According to r2SCAN+rVV10, C9H9ClO (Fdd2, orthorhombic) has an absolute value of the nuclear quadrupole coupling constant of chlorine of 68.0 MHz and a highest zero-field quadrupole resonance frequency of the Cl nuclei of 34.1 MHz.
According to r²SCAN, HoScOs4 (P63mc, hexagonal) has a formation energy of -0.40 eV per atom.
At the MACE-MPA-0 (machine-learned potential) level, Sn2BO3Br (P321) shows a G_VRH of 13.18 GPa, a polycrystalline Young's modulus (Hill) of 34.47 GPa, a second-order elastic constant C11 of 68.56 GPa, a second-order elastic constant C12 of 42.05 GPa, a second-order elastic constant C13 of 12.35 GPa and a second-order elastic constant C33 of 32.66 GPa.
According to HSE, KNa4CuO2Se (P4/mmm, tetragonal) (+3% uniaxial strain along [001], other dimensions held) has a computed band gap of 2.67 eV.
At the HSE06 + spin-orbit coupling level, CB electrons in β-tin difluoride (P212121, orthorhombic) shows a Seebeck coefficient α for a doping density of 1e+18/cm³ at 600 K of -648 uV/K, a Seebeck coefficient α for a doping density of 1e+19/cm³ at 600 K of -450 uV/K, a Seebeck coefficient α for a doping density of 1e+20/cm³ at 600 K of -260 uV/K and a Seebeck coefficient α for a doping density of 1e+21/cm³ at 600 K of -110 uV/K.
At the r2SCAN+rVV10 level, Ba2AuNpS5 (Cmc21, orthorhombic) shows an electron occupation of the 5p subshell per barium atom of 6.0, a DOS-weighted average of E − EF over occupied Ba 5p states of -12.33 eV, an electron occupation of the 5d subshell per gold atom of 9.5, a DOS-weighted average of E − EF over occupied Au 5d states of -3.80 eV, an electron occupation of the 6d subshell per neptunium atom of 2.4 and an electron occupation of the 5f subshell per neptunium atom of 3.9.
At the HSE level, YbYCl6 (C2, monoclinic) shows a computed band gap of the monolayer of 3.85 eV.
At the GGA-PBEsol level, HfAuZn2 (F-43m) shows a frequency of the lowest Γ-point optical mode (negative values denote imaginary frequencies) of 115.9 cm-1.
According to r²SCAN, a random substitutional alloy of AgIn0.5Rh0.5O2 (R-3m, rhombohedral) has a mean nearest-neighbor In–O bond distance of 2.17 Å and a mean nearest-neighbor Rh–O bond distance of 2.06 Å.
At the r2SCAN+rVV10 level, sodium hexafluorophosphate(100) (Fm-3m, cubic) shows a surface energy σ of 0.18 J m-2.
At the r²SCAN level, ThAl (Cmcm, orthorhombic) shows a maximum local magnetic moment of 0.15 μ_B, a Js of 0.00 T, a Fermi-level spin polarization magnitude of 0.00 % and an energetic preference for ferromagnetism over the lowest-lying alternative ordering of -6 meV per magnetic atom.
At the GGA-PBEsol level, Y2SeO6 (I-42m, tetragonal) (-1% biaxial strain in the (110) plane) shows an effective mass of electrons of 0.75 mₑ.
Measurements on CsSn2Br5 (I4/mcm) find a volume of 34.36 Å³/atom (diffraction). According to r²SCAN, CsSn2Br5 (I4/mcm, tetragonal) has a mean atomic volume of 35.9 Å3/atom.
According to r2SCAN+U and HSE06, Dy2Co(SO4)2(TeO3)2 (P-1, triclinic) has a wavenumber ν̃ of the most intense IR line of 1162 cm-1, an IR intensity of the most intense mode of 2274 km/mol, a total IR intensity of 14147 km/mol and a max. polar LO freq. of 1228 cm-1.
Measurements on Ta4AlC3 (P63/mmc) find a volume of 12.64 Å³/atom (293 K, diffraction). At the PBE+D3 level, Ta4AlC3 (P63/mmc) shows a mean atomic volume of 12.6 Å3/atom.
At the r²SCAN level, MoCo2PtSi5 (Cm, monoclinic) (on the lattice of MoCo2NiSi5) shows a mean nearest-neighbour distance of 2.290 Å and an average distance from the Pt site to its 8 nearest neighbors of 2.428 Å.
At the r²SCAN level, Sr3Co3N5 (P-1, triclinic) shows a compression modulus of 107 GPa.
At the Stillinger-Weber (force field) level, Zn8S3SeTe4 (P3m1) shows a mean atomic volume of 24.6 Å3/atom.
According to HSE, neutral Zr on the Ta site in ZrTa2 (Fd-3m, cubic) (24-atom cell) has an electronic density of states near the Fermi level (within about 0.4 eV) of 1.608 states/eV per atom.
According to r2SCAN+rVV10, EuI2 (P21/c) has a depth of the opposite-spin VBM below the overall VBM of 2.35 eV and a CBM offset between the two spin channels of 0.61 eV.
At the r²SCAN level, SrAlGe (P63/mmc, hexagonal) shows an absorption cross section per unit volume of a small sphere in water from 400 to 700 nm of 13 μm²/μm³ and an absorption cross section per unit volume of a small sphere in water from 700 to 1350 nm of 7.7 μm²/μm³.
According to HISS+SOC, AuBi (P63/mmc, hexagonal) (remark: doubtful) has a ⟨vF⟩ of 6.812 10⁵ m/s.
According to r²SCAN, HfVAl6 (P4/mmm, tetragonal) has a Js of 0.009 T and a spin polarization ratio at the Fermi level of -8 %.
At the r2SCAN+U level, MnIn2F6 (P-1, triclinic) (remark: Some of its fitted couplings may be false, so none of these values can be relied on) shows a ΘCW of -3.6 K.
At the r²SCAN level, hafnium dioxide (Pbca, orthorhombic) shows an electron Fröhlich coupling constant of 2.68, an electron-polaron binding energy Eb of 223 meV, a polaron mass for electrons of 2.7 mₑ and an averaged LO-phonon energy ELO of 80 meV.
According to r2SCAN + spin-orbit coupling, La12MgCo6 (Im-3, cubic) has a magnetocrystalline anisotropy energy per unit volume of 0.16 MJ/m³ and a magneto-crystalline anisotropy energy E_MCA of 0.088 meV per magnetic atom.
According to HSE, the vacancy-Ge pair (V_Y–Ge_Y) in cubic yttrium(III) oxide (Ia-3, cubic) has a metastable charge-state transition level (2-/-) referenced to the VBM of 1.53 eV, a metastable charge-state transition level (2-/-) under the CBM of 4.13 eV, a metastable charge-state transition level (3-/2-) referenced to the VBM of 4.81 eV and a metastable charge-state transition level (3-/2-) under the CBM of 0.85 eV.
At the r2SCAN+rVV10 level, AgTe3 (I4/mmm) shows an ε1 at 633 nm of -10 and an imaginary part of the dielectric function at 633 nm of 25.
At the GGA-PBEsol level, CaZr4Zn5(101) (P4/mmm, tetragonal) (6.6 Å film) shows a computed band gap of 0.00 eV.
According to r2SCAN+rVV10, InSnSe3 (P-31m, trigonal) has an effective mass of electrons of 0.13 mₑ.
At the r2SCAN+rVV10 level, trigonal IrGe4 (10-11) with a tetragonal WSi2 (001) overlayer shows a work of separation of 3.12 J m-2, a shortest film–substrate distance of 2.37 Å and a ΔΦ (WSi2 relative to IrGe4) of 0.00 eV.
At the r²SCAN level, BaCo2Al9(30-31) (P6/mmm, hexagonal) (no spin) shows a surface energy σ of 1.45 J m-2.